Calculated properties

Calculations on the indium aluminum selenide InAlSe₂ in Cm, monoclinic with r²SCAN with spin–orbit coupling yield a SOC-induced valence-band spin splitting of 0.00 meV, a VB spin-splitting coefficient α of 0.06 eV Å and a CB spin splitting of 32 meV.

With r²SCAN+rVV10, we obtain for C32H32ClN4O4Ru2 in I-4 a calculated lowest direct bandgap of 1.31 eV.

With r²SCAN+D4, we obtain for thallium at the cadmium position (Tl(Cd)) in alpha-cadmium diphosphide (site fraction 1/8) a substitutional energy of 1.46 eV.

With r2SCAN, we obtain for the gold gallium antimonide Au₄GaSb in P1̄, triclinic a principal component of the electric field gradient at the gallium site of -10.4 ×10²¹ V/m², a ηQ(Ga) of 0.45, a magnitude of e²qQ/h at the Ga site of 43.1 MHz, a highest Ga NQR frequency of 22.3 MHz, a principal component of the electric field gradient at the antimony site of -6.06 ×10²¹ V/m² and a ηQ(Sb) of 0.46.

Calculations on Y₃RhPt₂In₂Sn in Amm2, orthorhombic with r2SCAN yield an ε2^inter(0.5 eV) of 31, an ε2^inter(0.75 eV) of 28, an ε2^inter(1 eV) of 21, an ε2^inter(1.25 eV) of 17, an ε2^inter(1.5 eV) of 14 and an ε2^inter(2 eV) of 18.

Calculations on the magnesium nickel manganese oxide Mg₆NiMnO₈ in P4/mmm, tetragonal with r²SCAN+U yield a second-order elastic constant C11 of 301 GPa, a second-order elastic constant C12 of 102 GPa, a second-order elastic constant C13 of 102 GPa, a second-order elastic constant C33 of 305 GPa, a second-order elastic constant C44 of 132 GPa and a second-order elastic constant C66 of 134 GPa.

With PBEsol+DMFT, we obtain for the ruthenium cobalt silicide RuCoSi in P4/nmm, tetragonal (under biaxial strain of -3% in the (001) plane) a maximum long-time d-shell magnetic moment in the paramagnetic phase of 0.290 μB, a highest instantaneous on-site magnetic moment of the d electrons of 1.477 μB and a QP mass enhancement of 1.465.

With r2SCAN, we obtain for a-Sn₀.₄₉Zn₀.₃₅In₀.₁₆Ox (remark: a learned potential made the glass) a static dielectric constant of 14.497.

With r2SCAN, we obtain for intermetallic CrFe₃Ir₄ in I4/mmm, tetragonal a closest Fe–Ir contact distance of 2.59 Å and a closest Cr–Ir contact distance of 2.64 Å.

Calculations on intermetallic HfAuZn₂ in Fm3̄m, cubic with PBEsol yield a near-Fermi-level density of states (DOS, window half-width ≈ 0.2 eV) of 0.546 states/eV per atom, an average Fermi velocity of 4.395 10⁵ m/s, a direction-averaged ωp of 4.744 eV and a ⟨ρλ⟩ (orientational average) of 11.25 10⁻¹⁶ Ω m².

Calculations on the (10-10) surface of Ba3Cr2WO9 in P63/mmc with r2SCAN yield a surface formation energy of 1.26 J/m².

With r2SCAN, we obtain for intermetallic Cu₁₁Ga₃ in Amm2, orthorhombic a width of the hyperbolic region of 0.00 eV and a ⟨ε2^inter⟩ (800–2500 nm) of 32.

With r2SCAN, we obtain for Sr2RhCu3Ga4 in P-4m2 a plasma energy ħω_p of 4.95 eV, a √⟨v_F²⟩ of 6.01 ×10⁵ m/s, a bulk resistivity × electron mean free path of 12.9 ×10⁻¹⁶ Ω m², a min. plasma freq. of 3.49 eV, a Drude plasma energy (maximum over directions) of 5.54 eV and a product of resistivity and electron mean free path along the most favourable axis of 10.2 ×10⁻¹⁶ Ω m².

Calculations on BiCuSF₂ in Cmcm, orthorhombic with r²SCAN shifted to the HSE06 gap yield a real part of the refractive index for E ∥ a at 589 nm of 2.43, a refractive index for 589 nm light polarised parallel to the b-axis of 2.59 and an index of refraction along c at a wavelength of 589 nm of 2.24.

Calculations on germanium(IV) selenide (GeSe₂) in Pbcn, orthorhombic with r2SCAN yield a ρ of 5.205 g/cm³, an average nearest-neighbour interatomic distance of 2.494 Å, an a-axis lattice constant of 5.774 Å, a lattice constant b of 6.946 Å, a cell parameter along the c axis of 7.336 Å and an average distance from the Ge site to its 6 nearest neighbors of 2.849 Å. Measurements on GeSe2 (amorphous) find a density of 4.16 g/cm³ (293 K).

With r2SCAN, we obtain for Er(ClO4)3 in P63/m (remark: 4f levels left out) an energy above the hull (EAH) of 110 meV per atom and a ρ of 3.78 g/cm³.

With r2SCAN, we obtain for the magnesium beryllium telluride MgBeTe₂ in I4̄2d, tetragonal (remark: signs depend on the cell's orientation) a nonlinear optical coefficient d14 of 10.5 pm/V.

Calculations on hafnium digermanide (HfGe₂) in Fddd, orthorhombic with r2SCAN yield a plasma energy ħω_p of 5.99 eV, a √⟨v_F²⟩ of 8.73 ×10⁵ m/s, a bulk resistivity × electron mean free path of 12.5 ×10⁻¹⁶ Ω m², a min. plasma freq. of 5.75 eV, a Drude plasma energy (maximum over directions) of 6.29 eV and a product of resistivity and electron mean free path along the most favourable axis of 10.7 ×10⁻¹⁶ Ω m².

Calculations on HfRh3Ge2 in P63/mmc with r2SCAN yield a Ge 4p PDOS per atom integrated over occupied states of 2.8 and an EF-referenced center of mass of the occupied Ge 4p partial DOS of -4.44 eV.

Calculations on intermetallic PrPt₅ in P6/mmm, hexagonal with r2SCAN yield a mean atomic volume of 18.5 A^3/atom. In the lab, it shows a volume of 18.10 Å³/atom (diffraction).

Calculations on a ZnSe(100)/ZnAs₂(100) stack with r²SCAN+rVV10 with HSE06 band edges yield a valence band offset (ZnSe relative to ZnAs₂) of -0.502 eV and a conduction band offset (ZnSe relative to ZnAs₂) of 0.959 eV.

With HSE06, we obtain for Mn₃Al₃SiGe₂ in Amm2, orthorhombic a relative energy vs. Fmm2 ordering of 0.176 meV per atom.

With r²SCAN+rVV10 with HSE06 band edges, we obtain for Te vacancy in 2H-WTe2 in P63/mmc a number of unpaired electrons (q = 0) of 0.00 and a number of unpaired electrons (q = -1) of 1.

With r²SCAN+rVV10 with HSE06 band edges, we obtain for WS2 on arsenene (remark: this method failed a lab check: barrier for holes) a valence band offset (arsenene relative to WS₂) of 0.161 eV.

With r²SCAN+rVV10 shifted to the HSE06 gap, we obtain for the rubidium yttrium plutonium telluride Rb₃Y₂PuTe₆ in C2/m, monoclinic a calculated onset–gap separation (E_onset − E_gap) of 0.36 eV, an absorption threshold for vertical transitions at α = 10 μm⁻¹ of 3.25 eV, an α_dir(589 nm) of 0.00 per μm and a photovoltaic efficiency limit of a 0.5 μm film from direct optical transitions of 10.3 %.

Calculations on intermetallic Y₂MgAg in Fm3̄m, cubic with r2SCAN yield a volume-specific absorption cross-section σ_abs/V of a small sphere in H₂O (400–700 nm) of 23 μm²/μm³ and a volume-specific absorption cross-section σ_abs/V of a small sphere in H₂O (700–1350 nm) of 9.1 μm²/μm³.

Calculations on intermetallic Cu₅Au₅Sn₂ in P2, monoclinic with r²SCAN+SOC yield a near-Fermi-level density of states (DOS, window half-width ≈ 0.4 eV) of 0.283 states/eV per atom.

Calculations on the tungsten telluride W₃Te in Pm3̄n, cubic with PET-OMAD-S (machine-learned potential) yield a modulus of rigidity (Hill average) of 80.43 GPa, a Young's modulus (Voigt–Reuss–Hill average) of 216.9 GPa, an elastic modulus C11 of 403.9 GPa, an elastic modulus C12 of 156.4 GPa, an elastic modulus C44 of 59.86 GPa and a Poisson's ratio (Voigt–Reuss–Hill average) of 0.349.

Calculations on Cu3Sn2Sb in P63/mmc with r²SCAN+rVV10 yield a plasma frequency along the a axis of 7.79 eV, a plasma energy along the b direction of 7.79 eV, a Drude plasma frequency for E ∥ c of 6.67 eV and an ωp (maximum over directions) of 7.79 eV.

With r2SCAN, we obtain for the strontium hafnium oxide SrHf₇O₁₅ in P1̄, triclinic a B/G ratio of 2.13, a speed of longitudinal sound waves of 5.34 km s⁻¹, a sound velocity vT (shear mode) of 2.87 km s⁻¹, a mean sound velocity vm of 3.20 km s⁻¹, a Debye temperature TD of 416 K and a minimum phonon thermal conductivity of 1.2 W m-1 K-1.

Calculations on the rubidium thallium manganese chloride RbTl₃Mn₂Cl₉ in P3̄m1, trigonal with HSE06 yield a calculated band gap in one spin channel of 4.91 eV.

Calculations on the barium copper telluride BaCu₄Te₃ in Cmcm, orthorhombic with r2SCAN yield a hydrostatic pressure coefficient of the energy gap of -40.3 meV/GPa, a calculated hydrostatic deformation potential of the gap (dE_g/dlnV) of 1.86 eV, a calculated derivative of the smallest direct gap with respect to ln V of 1.86 eV and a modulus of hydrostatic compression of 46.3 GPa.